Laboratory data

| compound | cell volume V [Å³], measured |
|---|---|
| Ba2ScIrO6 (Fm-3m, 40 atoms per cell, 4 K, neutron powder diffraction) | 538 |
| EuF2 (fluorite type (C1), Fm-3m, 12 atoms per cell) | 196 |